First-principles data

Compound, Space group, System, experiment, Method, Remark, Result
PdNi2InSb, P3m1, "(0001) biaxial strain, ε = +3%", -, r2SCAN, -, density of states within about 0.2 eV of the Fermi energy 0.527 states/eV per atom; strain-induced change in total energy 24.88 meV/atom; avg. in-plane stress (+ = tension) 7.716 GPa
Ta2C, Pnnm, -, -, r2SCAN, -, ħΩ_p 3.3 eV; ⟨v_F²⟩^(1/2) 0.51 ×10⁶ m/s; ħω_ln 22 meV; α²F(ω)/ω-weighted RMS phonon energy 36 meV; Eliashberg function moment 2∫ω α²F(ω) dω 280 meV²; energy below which phonons contribute 50% of the EPC constant λ 19 meV
HfS2, P63/mmc, -, HfS2 (P-3m1): band gap 1.7 eV, GW (G0W0@r2SCAN), -, calculated minimum vertical gap between the valence and conduction bands 2.93 eV; Z factor at the valence band edge 0.76; quasiparticle weight at the conduction band minimum 0.78; calculated band gap with SOC 2.23 eV; calculated minimum direct band gap with spin-orbit coupling 2.94 eV
Ga4GeSb2Te, I-42m, "Ge on Sb's site, in the growth that favours it most", -, r2SCAN+rVV10 with HSE06 band edges, -, formation energy in the 0 charge state with the Fermi level at the valence band maximum 0.35 eV; formation energy in the -1 charge state with the Fermi level at the valence band maximum 0.37 eV
Mg2AgZn6, C2/m, -, -, r2SCAN, "metallic, and in good metals electrons carry most of the heat", B/G 2.73; compressional wave velocity 4.22 km/s; speed of sound (transverse waves) 2.09 km/s; average sound velocity 2.35 km/s; Debye temperature (ΘD) 276 K; amorphous limit of the lattice thermal conductivity 0.73 W/mK
SrAcGaS4, P21/m, -, -, r2SCAN with spin–orbit coupling, -, hole-band spin splitting 0.00 meV; coefficient α of the SOC-induced valence-band spin splitting 0.00 eV Å; spin splitting ΔCB 0.00 meV; CB spin-splitting coefficient α 0.00 eV Å
BaIrSb, P213, -, -, r2SCAN+rVV10, -, antimony 5p occupation number per atom 3.8; occupied Sb 5p band centre relative to EF -3.37 eV
FeNi6Ag, P4/mmm, -, -, r2SCAN with spin–orbit coupling, -, spin-only saturation magnetization μ₀M_s 0.88 T
Ta2WRe, Fm-3m, -, -, r2SCAN, -, K0 280 GPa
ZnSnVF6, P-31c, -, -, r2SCAN+U, -, enthalpy of formation -2.61 eV atom⁻¹
BaSbS2F, P4/nmm, -, -, r2SCAN, -, avg. Bader vol. (Ba) 23.4 Å3; avg. Bader vol. (Sb) 23.5 Å3; avg. Bader vol. (S) 29.6 Å3; avg. Bader vol. (F) 14.1 Å3
FeCo3Ni2, Cmmm, -, -, PBEsol, -, magnetic moment 1.44 μ_B/atom
BaCu2SiTe4, P3121, "temperature: 600, bands: hse06, carriers: electrons, doping: 19", -, perturbation theory (r2SCAN), -, ε∞ used in AMSET 9.2
Ca2ScTaO6, P21/c, -, -, Boltzmann equation in the hybrid HSE06, -, "relative weight of the Wigner coherence term in κ_lat at room temperature (BTE with the HSE06 hybrid functional) 12.03 %; κL anisotropy (max/min) at room temperature from the HSE06 phonon BTE 1.13; κL along the lowest-κ direction at room temperature (HSE06, BTE) 4.54 W/mK; mean relative phonon linewidth at room temperature (HSE06) 2.3 %; average κL at room temperature (HSE06, BTE) 4.89 W/mK"
Ni5P6TeO24, R3, -, -, r2SCAN+U, -, energy above the ground-state hull 111 meV/atom; ρ_calc 3.85 g/cm^3; formation enthalpy with spin-orbit coupling -1.841 eV atom⁻¹
YFeGe, I4/mmm, -, -, r2SCAN, -, ⟨q_Bader⟩(Y) 1.51 e; ⟨q_Bader⟩(Fe) 0.04 e; ⟨q_Bader⟩(Ge) -1.55 e